{"compound": "RuPd7Pt4", "space_group": "#164", "method": "r2SCAN meta-GGA", "formation energy relative to the convex hull [meV per atom]": 35, "cohesive energy [eV atom⁻¹]": 4.81, "DOS at E_F [per eV per atom]": 1.45, "γ_band [mJ/(mol K²)]": 41.2, "crystal density [g cm⁻³]": 15.11, "formation energy E_f calculated with spin–orbit coupling (SOC) [eV atom⁻¹]": 0.004}
{"compound": "Pt2TeS6", "space_group": "#162", "method": "r²SCAN+rVV10", "formation energy relative to the convex hull [meV per atom]": 97, "cohesive energy [eV atom⁻¹]": 3.89, "DOS at E_F [per eV per atom]": 0.07, "γ_band [mJ/(mol K²)]": 1.62, "crystal density [g cm⁻³]": 6.20, "formation energy E_f calculated with spin–orbit coupling (SOC) [eV atom⁻¹]": -0.197}
{"compound": "WNiIr2", "space_group": "#139", "method": "r2SCAN meta-GGA", "formation energy relative to the convex hull [meV per atom]": 48, "cohesive energy [eV atom⁻¹]": 6.97, "DOS at E_F [per eV per atom]": 0.84, "γ_band [mJ/(mol K²)]": 7.88, "crystal density [g cm⁻³]": 18.99, "formation energy E_f calculated with spin–orbit coupling (SOC) [eV atom⁻¹]": -0.251}
{"compound": "TlNi(SO4)2", "space_group": "#12", "method": "r²SCAN+U", "formation energy relative to the convex hull [meV per atom]": 86, "DOS at E_F [per eV per atom]": 0.08, "γ_band [mJ/(mol K²)]": 2.3, "crystal density [g cm⁻³]": 4.45, "formation energy E_f calculated with spin–orbit coupling (SOC) [eV atom⁻¹]": -1.365}
{"compound": "Pd15Cu4Ag", "space_group": "#123", "method": "r2SCAN meta-GGA", "formation energy relative to the convex hull [meV per atom]": 3, "cohesive energy [eV atom⁻¹]": 4.05, "DOS at E_F [per eV per atom]": 1.06, "γ_band [mJ/(mol K²)]": 49.8, "crystal density [g cm⁻³]": 11.3}
{"compound": "chromium aluminium carbide (Cr2AlC)", "space_group": "#160", "method": "r2SCAN meta-GGA", "formation energy relative to the convex hull [meV per atom]": 18, "cohesive energy [eV atom⁻¹]": 4.66, "DOS at E_F [per eV per atom]": 0.42, "γ_band [mJ/(mol K²)]": 4.00, "crystal density [g cm⁻³]": 5.28, "experiment": "Cr2AlC (Cr2AlC type, P63/mmc): Sommerfeld coefficient = 15.12 mJ/(mol K²) (specific heat); Cr2AlC (P63/mmc): density = 5.24 g/cm³ (theoretical density from lattice parameters)"}
{"compound": "FeAs2O7", "space_group": "#5", "method": "r²SCAN+U", "formation energy relative to the convex hull [meV per atom]": 119, "DOS at E_F [per eV per atom]": 0.17, "γ_band [mJ/(mol K²)]": 4.1, "crystal density [g cm⁻³]": 4.31}
{"compound": "Sr2MgGa", "space_group": "#123", "method": "r2SCAN meta-GGA", "formation energy relative to the convex hull [meV per atom]": 70, "cohesive energy [eV atom⁻¹]": 2.26, "DOS at E_F [per eV per atom]": 0.66, "γ_band [mJ/(mol K²)]": 6.24, "crystal density [g cm⁻³]": 3.42}
{"compound": "Ba2CuAu6In", "space_group": "#12", "method": "r2SCAN meta-GGA", "formation energy relative to the convex hull [meV per atom]": 77, "cohesive energy [eV atom⁻¹]": 3.59, "DOS at E_F [per eV per atom]": 0.39, "γ_band [mJ/(mol K²)]": 9.2, "crystal density [g cm⁻³]": 10.59, "formation energy E_f calculated with spin–orbit coupling (SOC) [eV atom⁻¹]": -0.489}
{"compound": "Hf4SiAs", "space_group": "#124", "method": "r2SCAN meta-GGA", "formation energy relative to the convex hull [meV per atom]": 14, "cohesive energy [eV atom⁻¹]": 6.33, "DOS at E_F [per eV per atom]": 0.33, "γ_band [mJ/(mol K²)]": 4.74, "crystal density [g cm⁻³]": 12.07, "formation energy E_f calculated with spin–orbit coupling (SOC) [eV atom⁻¹]": -0.834}
{"compound": "TiPtZnAl", "space_group": "#216", "method": "r2SCAN meta-GGA", "formation energy relative to the convex hull [meV per atom]": 80, "cohesive energy [eV atom⁻¹]": 4.55, "DOS at E_F [per eV per atom]": 0.48, "γ_band [mJ/(mol K²)]": 4.56, "crystal density [g cm⁻³]": 9.34, "formation energy E_f calculated with spin–orbit coupling (SOC) [eV atom⁻¹]": -0.689}
{"compound": "Y6CuBr10", "space_group": "#2", "method": "r²SCAN+rVV10", "formation energy relative to the convex hull [meV per atom]": 4, "cohesive energy [eV atom⁻¹]": 4.38, "DOS at E_F [per eV per atom]": 0.34, "γ_band [mJ/(mol K²)]": 13.4, "crystal density [g cm⁻³]": 4.56}
{"compound": "CaAu6", "space_group": "#15", "method": "r2SCAN meta-GGA", "formation energy relative to the convex hull [meV per atom]": 0.0, "cohesive energy [eV atom⁻¹]": 3.62, "DOS at E_F [per eV per atom]": 0.30, "γ_band [mJ/(mol K²)]": 4.90, "crystal density [g cm⁻³]": 14.9, "formation energy E_f calculated with spin–orbit coupling (SOC) [eV atom⁻¹]": -0.389}
{"compound": "C15 PrMg2", "method": "r2SCAN meta-GGA", "formation energy relative to the convex hull [meV per atom]": 7, "DOS at E_F [per eV per atom]": 0.91, "γ_band [mJ/(mol K²)]": 6.42, "crystal density [g cm⁻³]": 3.80}
{"compound": "LaRh3C", "space_group": "Pm-3m", "method": "r2SCAN meta-GGA", "formation energy relative to the convex hull [meV per atom]": 32, "cohesive energy [eV atom⁻¹]": 5.99, "DOS at E_F [per eV per atom]": 0.17, "γ_band [mJ/(mol K²)]": 2.05, "crystal density [g cm⁻³]": 10.06}
{"compound": "cubic Laves phase PuRh2", "method": "r2SCAN meta-GGA", "formation energy relative to the convex hull [meV per atom]": 0.0, "cohesive energy [eV atom⁻¹]": 5.33, "DOS at E_F [per eV per atom]": 1.13, "γ_band [mJ/(mol K²)]": 7.95, "crystal density [g cm⁻³]": 14.06, "formation energy E_f calculated with spin–orbit coupling (SOC) [eV atom⁻¹]": -0.643, "experiment": "Sommerfeld coefficient = 144.9 mJ/(mol K²) (at low temperatures, from the specific heat), formation enthalpy = -180 kJ/mol (298 K, Knudsen effusion mass spectrometry)"}